Simulation summary

[r2SCAN+rVV10] a-Si₂₈.₈Y₁₁.₂O₃₁.₂N₂₈.₈ (remark: a learned potential made the glass): specific heat capacity in the harmonic approximation at 500 K = 0.746 J g⁻¹ K⁻¹, specific heat capacity in the harmonic approximation at 600 K = 0.791 J g⁻¹ K⁻¹
[DFT (r2SCAN)] Nb3Ru (Fm-3m): lattice constant a = 6.431 Å
[DFT (r2SCAN)] GdIrIn (P-62m): average volume per atom = 22 Å3/atom
[DFT (r2SCAN)] Ruddlesden–Popper Sr₄V₃O₁₀: calculated electronic band gap = 0.0 eV
[phonons at Γ and the response to a field (r2SCAN)] BaCu₂TiTe₄ (barium copper titanium telluride) (P3₁21), temperature: 600, bands: hse06, carriers: electrons, doping: 19: static dielectric constant εs (AMSET input) = 15.1, effective polar optical phonon energy = 15 meV
[hybrid DFT (HSE06)] Ba-Sc-Bi compound Ba₂ScBi₂ (Ibam): largest unsigned sphere-projected magnetic moment among scandium sites = 0.53 Bohr magnetons
[DFT (r2SCAN)] Sr-Rh-Ag compound SrRhAg (Imma): Fermi-level density of states = 0.71 per eV per atom
[DFT (r2SCAN)] Ca₃Au₂Ge (calcium gold germanide) (Cmmm): Fermi-level density of states g(EF) in the presence of SOC = 0.43 per eV per atom
[DFT (r2SCAN)] RuS₃O₉ (Cc): dNN(S–O) = 1.42 Å, dNN(Ru–O) = 2.02 Å
[SevenNet-l3i5 (machine-learned potential)] UCu2Si2 (P4/nmm), +1% biaxial strain in the (100) plane: average volume per atom = 16 Å3/atom [lab value: unstrained UCu2Si2 (I4/mmm): volume = 15.75 Å³/atom (diffraction)]
[DFT (r2SCAN)] Na3TbHfO5 (P2/c): average volume per atom = 13 Å3/atom
[DFT (r2SCAN)] Fe-Ni-Ir compound Fe₂Ni₆Ir (C2/m): electric field gradient Vzz at Fe = 1.46 ×10²¹ V/m², EFG asymmetry parameter η at the Fe site = 0.45